formula	symmetry	case	theory	remark	result	experiment
RaOs2O6	P212121	-	DFT (r2SCAN)	-	volume 14 Å³/atom	-
rock salt YBi	Fm-3m, No. 225	-	r2SCAN+rVV10	-	shear modulus 37 GPa; Young's modulus 92 GPa	-
MgHf2Sn	P4/mmm, No. 123	-	DFT (r2SCAN)	-	energy of formation -0.2 eV/atom	-
Gd3Y13O24	C2, No. 5	at 300 K	DFT (r2SCAN)	-	cubic forces at classical thermal displacements percent of harmonic 15; four phonon percent of heat carrying phonons scattering 2; tunnelling percent of conductivity 6	-
La2ZrS5	Pnma, No. 62	-	DFT (PBEsol)	-	volume 21 Å³/atom	volume = 21.71 Å³/atom (100 K, diffraction)
Y2ScMg	P4/mmm, No. 123	-	DFT (r2SCAN)	-	plasma frequency 2.31 eV; rms Fermi velocity 2.60 ×10⁵ m/s; resistivity times mean free path 25.7 ×10⁻¹⁶ Ω m²; lowest plasma frequency 2.06 eV; highest plasma frequency 2.43 eV; resistivity times mean free path along best axis 23.4 ×10⁻¹⁶ Ω m²	-
NbAu8	I4/mmm	-	DFT (r2SCAN)	-	energy of formation 0.0 eV/atom	-
Ruddlesden–Popper Sr3Ti2O7	I4/mmm	-	DFT (r2SCAN)	-	hole mass (in the ab plane) 3.0 m_e; hole mass (along c) 1.5 m_e	-
interface of AlSb0.4375As0.5625 with GaSb0.0625As0.9375 on GaSb0.0625As0.9375(001)	-	-	HSE06 + spin-orbit coupling	-	electron barrier from the first layer into the second -0.168 eV; hole barrier from the first layer into the second 0.0612 eV; computed first layer's gap 1.21 eV; computed second layer's gap 1.11 eV	-
Ba2Pd3ZnGe4	P-4m2	-	DFT (r2SCAN)	-	unscreened plasma energy of free electrons 4.47 eV; least unscreened plasma energy over polarisations 3.15 eV; lowest plasmon 12.19 eV; plasmonic quality −ε1/ε2 at 633 nm 0.51; sunlight absorbed by an opaque piece 39 %; daylight through a 10 nm film 38 %	-
WS2(0001) (P6_3/mmc)/Mg2Sn(111) (Fm-3m) interface	-	-	r2SCAN+rVV10	-	work of separation 0.42 J/m²; shortest distance across 2.66 Å; interface dipole 0.83 eV	-
Cu3Sn	P6_3/mmc, No. 194	neutral point defect V_Sn, Sn-rich	DFT (r2SCAN)	ends as Cu on Sn's site beside a vacancy of Cu	unrelaxed formation energy 1.67 eV; change of net moment 0.0 μB	-
LiBa2Ge	R3m, No. 160	-	Meep, on r2SCAN	-	wire-grid extinction ratio at 365 nm 12.4 dB; wire-grid transmittance at 365 nm 59 %	-
PbTiO3	C2/c	Ti vacancy, site 4e at 0 0.7 0.25	r2SCAN with HSE06 band edges	-	zero phonon line (electron capture at charge -1) 2.42 eV; relaxation energy (electron capture at charge -1) 1.73 eV	-
NiInZrS3	P2_1/m, No. 11	-	DFT (r2SCAN)	-	net moment 0.0 μB/atom	-
C46H44N6O2	P-1	-	rVV10	doubtful	mean electron mass 1.09 m_e	-